First-principles data

Within r2SCAN + SOC, BiInS₃ (No. 40) is found to have a band gap Eg including spin-orbit coupling (r2SCAN) of 1.44 eV. In the lab, BiInS3 (Pnma) shows a band gap of 1.3 eV (film, 500 nm, optical absorption).

a (1 1 0)-oriented Sr₂AuSb surface (No. 225) (5.5 Å film) was studied in GGA-PBEsol, where its calculated smallest valence-to-conduction band gap at the same k-point equals 0.674 eV.

P2₁3 cobalt monosilicide (100) on top of Fm-3m germanium telluride (100) was studied in r2SCAN+rVV10 with HSE06 band edges (remark: this method failed a lab check: a barrier's change between two metals on one substrate), where its n-type barrier height equals 0.39 eV and its p-type barrier height equals -0.11 eV.

Ca₂Au₅Ga₂ (No. 123) was studied in r²SCAN, where its dNN(Ga–Ga) equals 2.49 angstrom, its Au–Ga nearest-neighbor distance equals 2.55 angstrom, its dNN(Au–Au) equals 3.03 angstrom and its Ca–Au nearest-neighbor distance equals 3.03 angstrom.

Within r²SCAN, TlVO₂(SO₄)·3H₂O (No. 4) is found to have a band center of the strongest IR absorption of 3054 1/cm, an absolute infrared intensity of the most intense band of 1649 km/mol, a total infrared absorption intensity of 17528 km/mol and a highest polar LO phonon frequency of 3682 1/cm.

Within r²SCAN, the (311) surface of ScRu2Ga (Fm-3m) is found to have a γ_surf of 1.81 J m⁻².

Hg₂Mo₂O₇ (No. 2) was studied in r²SCAN, where its ratio of bulk to shear moduli (K/G) equals 1.70, its speed of longitudinal sound waves equals 3.39 km s⁻¹, its transverse sound velocity equals 1.95 km s⁻¹, its average sound velocity equals 2.16 km s⁻¹, its Debye temperature TD equals 260 K and its minimum phonon thermal conductivity equals 0.66 W/m·K.

Within r²SCAN, Zn migration by the interstitial mechanism in AlAs (F-43m) (zinc-blende, charge 0) is found to have an energy barrier for three-dimensional migration of 1.04 eV.